Calculated properties

Ta3N5 (Imm2), +3% biaxial strain in the (001) plane, other dimensions held
functional: LDA
electron band mass: 0.45 m_e

3C-SiC (F-43m), -2.4% uniaxial strain along [110], other dimensions held
functional: r2SCAN
electron band mass: 0.29 m_e
expt.: unstrained SiC (3C, F-43m): electron mass = 0.32 m_e (conductivity)

GaAlO3 (R3m), -1% biaxial strain in the (0001) plane
functional: PBE+D3(BJ)
electron band mass: 0.32 m_e

antifluorite Na2S (#225)
functional: PBE
electron band mass: 0.29 m_e

tetragonal Li2CN2 (#139), biaxially strained by -1.5% in the (001) plane
functional: LDA
electron band mass: 0.68 m_e

monoclinic CuPt2S4 (copper platinum sulfide) (#10)
functional: r2SCAN
electron band mass: 0.32 m_e

bronze-phase TiO2, biaxially strained by +0.75% in the (100) plane
functional: GFN1-xTB (tight binding)
remark: doubtful
electron band mass: 2.48 m_e
expt.: unstrained TiO2 (anatase, I41/amd): electron mass = 1 m_e (smallest effective mass, slightly oxygen-deficient)

trigonal GaAl2NP2 (#156)
functional: r2SCAN+rVV10
electron band mass: 0.22 m_e

zircon-type YPO4
functional: rSCAN
electron band mass: 1.55 m_e

rhombohedral Al4C3 (R-3m), at 15 GPa
functional: r2SCAN
electron band mass: 0.34 m_e

cubic LiZnP (lithium zinc phosphide) (#216)
functional: PBEsol
electron band mass: 0.31 m_e

GaBP2 (R3m), +1.5% uniaxial strain along [11-20]
functional: PBEsol
remark: doubtful: the gap is so narrow that the bands may be inverted
electron band mass: 0.32 m_e

orthorhombic GaTeBr (#58)
functional: r2SCAN+rVV10
electron band mass: 0.46 m_e

GaAlN2 (R3m), at 1.5 GPa
functional: GLLB-SC
electron band mass: 0.25 m_e

trigonal BaSr2Ti3O9 (barium strontium titanium oxide) (#164), biaxially strained by +2.25% in the (0001) plane
functional: PBEsol
remark: doubtful: the result may have an error that comes from the set-up or the analysis
electron band mass: 0.56 m_e

Ca6N2SbAs (Fm-3m)
functional: r2SCAN
electron band mass: 0.25 m_e

BeZnS2 (P-4m2), -1.2% uniaxial strain along [001]
functional: PBEsol
remark: doubtful
electron band mass: 0.40 m_e

half-Heusler TiNiSi, uniaxial strain ∥ [001]: -1.2%
functional: TASK
remark: doubtful
electron band mass: 0.89 m_e

tetragonal InBN2 (#115)
functional: LDA
electron band mass: 0.19 m_e

monoclinic Pb2HfTiO6 (lead hafnium titanium oxide) (#14)
functional: PBE
remark: doubtful
electron band mass: 0.72 m_e

zinc-blende ZnSe (F-43m)
functional: PBE
electron band mass: 0.09 m_e
expt.: electron mass = 0.16 m_e (zone-centre band edge, estimated for 0 K)

FeRhO3 (R-3)
functional: r2SCAN+U
electron band mass: 4.85 m_e

cubic K8TeSe3 (#221)
functional: PBEsol+D3(BJ)
electron band mass: 0.30 m_e

bixbyite In2O3 (#206)
functional: PBE
electron band mass: 0.16 m_e
expt.: electron mass = 0.3 m_e (crystalline)

zinc-blende SiGe (F-43m)
functional: GLLB-SC
electron band mass: 0.27 m_e

cubic GaB3P4 (#215)
functional: LDA
electron band mass: 0.23 m_e

NaNCO (R3m), at 2.5 GPa
functional: LDA
electron band mass: 0.59 m_e

hexagonal WSi2N4 (#194)
functional: r2SCAN
electron band mass: 0.51 m_e

InGaP2 (P3m1), on the lattice of InAlP2
functional: PBEsol
electron band mass: 0.09 m_e
expt.: InGaP2 (alloy, F-43m): electron mass = 0.092 m_e (film, optically detected cyclotron resonance)

ceria (CeO2), uniaxial strain ∥ [111]: +1%
functional: optB88-vdW
electron band mass: 8.39 m_e

BN (F-43m), +1% biaxial strain in the (111) plane, other dimensions held
functional: WC
electron band mass: 0.38 m_e

tetragonal AlGa2P2As (#119)
functional: PBEsol
remark: doubtful
electron band mass: 0.35 m_e